When tetragonal Al4AsP3 [P-4m2] is calculated with rSCAN, the calculated bandgap energy is 1.71 eV.
We ran DFT-HSE06 on cubic CsCaAlF6 [F-43m] and found that its ΔE_f is -3.63 eV per atom.
When monoclinic KSbO2 [C2/c] is calculated with G0W0@r2SCAN (with r2SCAN's spin-orbit coupling added), the calculated minimum direct band gap (G0W0+SOC) is 3.80 eV and the calculated direct QP gap minus fundamental QP gap (G_0W_0, SOC included) is 0.00 eV.
We ran DFT-HSE06 on SbAs3Se6 [P1] and found that its calculated direct band gap is 2.08 eV.
We ran DFT-PBEsol on dolomite CaMgC2O6 [R-3] (at 9 GPa) and found that its minimum optical phonon frequency ω_min at the Γ point (imaginary modes negative) is 126.3 1/cm, its lattice thermal conductivity at 300 K, averaged over x, y and z is 6.918 W m⁻¹ K⁻¹, its lattice thermal conductivity perpendicular to the c axis at 300 K is 7.236 W m⁻¹ K⁻¹, its lattice thermal conductivity in the c direction at 300 K is 6.283 W m⁻¹ K⁻¹ and its isotopically pure lattice thermal conductivity κ_pure at 300 K, averaged over x, y and z is 6.952 W m⁻¹ K⁻¹. In the lab, CaMgC2O6 (dolomite, R-3) at ambient pressure shows a thermal conductivity of 5.3 W/(m K) (293 K), a thermal conductivity of 4.7 W/(m K) (single crystal, in the basal plane, 298 K) and a thermal conductivity of 4.3 W/(m K) (single crystal, along c, 298 K).
When a sheet of In2SeS [Cm] (2 layers) is calculated with PBE+D3(BJ), the energy of cleavage is 0.31 J m⁻².
We ran DFT-r2SCAN on tetragonal TiNbCN [P4/mmm] and found that its V/N is 10.4 A^3/atom.
We ran DFT-HSE06 on rhombohedral NaMg4BN4 [R-3m] and found that its calculated direct band gap is 2.02 eV.
When Ba2ZrReO6 [Fm-3m] is calculated with PBE0, the calculated direct band gap is 2.67 eV and the density is 7.73 g/cm3.
When orthorhombic Na2WO4 [Pbcn] is calculated with r2SCAN+rVV10, the magnetic moment per atom is 0.00 Bohr magnetons per atom.
We ran r2SCAN+rVV10 on plattnerite (PbO2) and found that its V/N is 14.0 A^3/atom. In experiments on PbO2 (P42/mnm), the volume is 13.88 Å³/atom (diffraction).
We ran DFT-PBE on zinc-blende ZnSe [F-43m] and found that its directionally averaged hole effective mass (harmonic mean) is 0.217 m0. When it is measured, the hole mass is 0.6 m_e (zincblende).